- periclase (MgO), at 3 gigapascals: PBEsol lattice parameter a 4.191 Å, ρ_calc 3.637 g/cm3, average nearest-neighbor distance ⟨dNN⟩ 2.095 Å, distance from oxygen to the closest atom in its first coordination shell 2.095 Å, longest O–X distance (X = first-shell neighbor) 2.095 Å, relative volume variation -1.819 % [experimental value: MgO (periclase, Fm-3m) at ambient pressure: density 3.6 g/cm³ (298 K); MgO (rocksalt, Fm-3m) at ambient pressure: a = 4.212 Å (quoted experiment)]
- rock-salt BaS (space group No. 225): PBE average electron effective mass 0.43 mₑ
- Na5Mn4AlO10 (space group C2/m): r2SCAN+U+rVV10 E_f -2.2 eV atom⁻¹
- KNaTe (space group Pnma): a learned potential, quasi-harmonic to first order, on a structure that the potential relaxed and DFT didn't average linear thermal expansion coefficient at 300 K (machine-learning potential) 29.3 ppm/K, mean Grüneisen constant at 300 K using a machine-learned force field 1.42, (∂P/∂T)_V at 300 K from a machine-learned interatomic potential 1.73 MPa/K, a-axis CTE at 300 K (MLIP) 30.2 ppm/K, coefficient of thermal expansion in the b direction at 300 K calculated with a machine learning interatomic potential 38.1 ppm/K, linear thermal expansion coefficient αc at 300 K calculated with a machine learning interatomic potential 19.5 ppm/K
- tetragonal Mn1 Mo1 O4 (space group No. 88): HSE06 mean atomic volume 12 Å^3/atom [experimental value: Mn1 Mo1 O4 (C2/m): volume 14.23 Å³/atom (diffraction)]
- monoclinic Co1 Se1 Te1 (space group No. 10): r2SCAN net magnetic moment μ 0.3 μ_B/atom
- Ca2PI (space group R-3m): PET-OMAD-S (machine-learned potential) E_f -1.5 eV atom⁻¹
- monoclinic ordered PbGe0.25Sn0.75 (space group No. 8): PET-OMat-S (machine-learned potential) E_f 0.2 eV atom⁻¹
- cubic Be4 Sc1 Ti1 (space group No. 216): PBE shear elastic modulus 78 GPa, modulus of elasticity in tension 187 GPa
- Sc4Ta3N5 (space group P-3m1): r2SCAN ρ_calc 8.84 g/cm3, energy relative to competing phases 24 meV atom⁻¹, cohesive energy 7.01 eV atom⁻¹, density of states at the Fermi energy 0.20 per eV per atom
- tetragonal ordered AlAs0.5Sb0.5 (space group No. 115), biaxially strained by -1% in the (001) plane: PBE lowest zone-centre optic mode frequency (negative when imaginary) 79.94 cm-1
- orthorhombic Cr1 O6 Ru1 Sr2 (space group No. 36), double counting: following, kelvin: 600: PBEsol+DMFT at 600 K DMFT magnetic-ion character of the band-edge states (lesser of the two edge values, 0 if there is no gap or a broad band defines it) 42 %
- L12 Pt3Sn: revPBE mean density of states in a window of roughly ±0.2 eV centred on EF 0.289 states/eV per atom, average vF 3.126 10⁵ m/s
- TiMo2 (space group I4/mmm): r2SCAN direction-averaged ρλ 7.777 10⁻¹⁶ Ω m², product of resistivity and electron mean free path in the ab plane 6.286 10⁻¹⁶ Ω m², ρ × λ parallel to the c axis 14.80 10⁻¹⁶ Ω m², Hill-averaged Poisson ratio 0.307, speed of sound (longitudinal, polycrystalline) 6.171 km/s, polycrystalline transverse sound velocity 3.259 km/s
- tetragonal Bi1 Sb1 Th1 (space group No. 139): r2SCAN intrinsic resistivity at 300 K 16 μΩ cm
- orthorhombic Nd2 Te3 (space group No. 62): HSEsol (remark: 4f levels left out) calculated band-gap energy 0.3 eV [experimental value: Nd2 Te3 (phase not stated): band gap 0.8 eV]